Within DFT (r2SCAN), hexagonal lanthanum manganese indium sulfide La3MnInS7 (P63) is found to have a Pugh's ratio B/G of 1.93, a longitudinal wave velocity of 4.41 km/s, a transverse wave speed c$_{T}$ of 2.44 km/s, a mean sound speed of 2.72 km/s, a Debye temperature of 281 K and a minimum lattice thermal conductivity κ$_{min}$ of 0.62 W m⁻¹ K⁻¹. CaMg$_{2}$WN$_{4}$ (Pmn2$_{1}$) (at 300 K) was studied in DFT (r2SCAN), where its percentage ratio of third-order to harmonic forces under classical thermal sampling equals 15, its percent of heat-carrying phonon scattering due to four-phonon processes equals 3 and its percentage of κ$_{lat}$ carried by phonon coherences equals 1. CaZr$_{2}$Pd$_{3}$ (P4/mmm) was studied in DFT (r2SCAN), where its Bader volume averaged over Ca sites equals 14.8 Å3, its Bader volume averaged over Zr sites equals 14.2 Å3 and its Bader volume averaged over Pd sites equals 25.9 Å3. Ba$_{2}$AgGaS$_{4}$ (P2$_{1}$/c) was studied in r²SCAN+rVV10 shifted to the HSE06 gap, where its static index of refraction (electronic only) equals 2.32, its electronic part of the relative permittivity (ε$_{el}$) equals 5.41, its n at 589 nm equals 2.45, its long-wavelength birefringence equals 0.078, its double refraction for 589 nm light equals 0.084 and its Abbe's number equals 14. Sr3Te2S (I4/mmm) was studied in r²SCAN+rVV10, where its basal-plane hole effective mass equals 0.44 m₀ and its hole effective mass along the c axis equals 1.8 m₀. In the lab, SmMnO3 (Pnma) shows a bulk modulus of 149 GPa (orthorhombic perovskite, 300 K, synchrotron powder XRD in diamond anvil cell). SmMnO3 (Pnma) was studied in r²SCAN+U, where its dν/dP of the highest-wavenumber mode equals 4.0 cm-1/GPa, its mode Grüneisen parameter of the highest-frequency phonon equals 1.03, its lowest mode Grüneisen constant from 50 cm-1 upwards equals -0.99 and its bulk modulus equals 159 GPa. Within phonons at Γ and the response to a field (r²SCAN+rVV10), Ag$_{2}$CdGeTe$_{4}$ (I-4) is found to have an AMSET input static dielectric constant ε$_{0}$ of 13.9 and an effective polar optical phonon energy ħω_po of 16 meV. Sc$_{6}$S$_{5}$ (C2/m) was studied in DFT (r2SCAN), where its net magnetic moment μ equals 0.00 μB per atom. Within DFT (r2SCAN), ZrTa3Pt2Ge4 (Cm) (+0.5% uniaxial strain along [001]) is found to have a unit-cell parameter a of 10.59 Å, a cell length b of 3.681 Å, a lattice constant c of 9.779 Å, a density of 12.94 g/cm3, a mean nearest-neighbor separation of 2.553 Å and a shortest Ge nearest-neighbour distance of 2.394 Å. K$_{4}$ZnSb$_{2}$ (R-3m) was studied in DFT (LDA), where its formation energy equals -0.43 eV per atom. Within DFT (r2SCAN), the dilute limit of Cu doping in TaW$_{8}$ (P-3m1) is found to have an E$_{sol}$(Cu) of 1.80 eV, a heat of solution of copper at its solubility limit of 1.80 eV, a relaxation volume of the Cu solute of -2.9 Å3 and a heat of solution at saturation minus that from the element of 0.00 eV. Within r²SCANh, PbMg$_{7}$Hg$_{8}$O$_{16}$ (C2/m) is found to have a formation energy of -1.53 eV per atom. F-43m YNiSb(110) with a Cmcm FeAl$_{6}$(100) overlayer was studied in r²SCAN+rVV10 (remark: this method failed a lab check: work of separation), where its W$_{sep}$ equals 2.48 J m⁻². In experiments on PtSe2 (1T, P-3m1), the band gap is 0.62 eV (film, bilayer, scanning tunneling spectroscopy). 1T-PtSe2 (P-3m1) (+1% uniaxial strain along [11-20]) was studied in rev-vdW-DF2, where its computed energy band gap equals 0.00 eV. Within evGW0@r²SCAN, InSc$_{2}$Al$_{4}$N$_{7}$ (R3m) (+2% biaxial strain in the (0001) plane, other dimensions held) is found to have a computed E$_{g}$ (direct) of 2.740 eV. C12H14ClN5O2S (P-1) was studied in r²SCAN+rVV10, where its volume equals 10.0 Å³ per atom.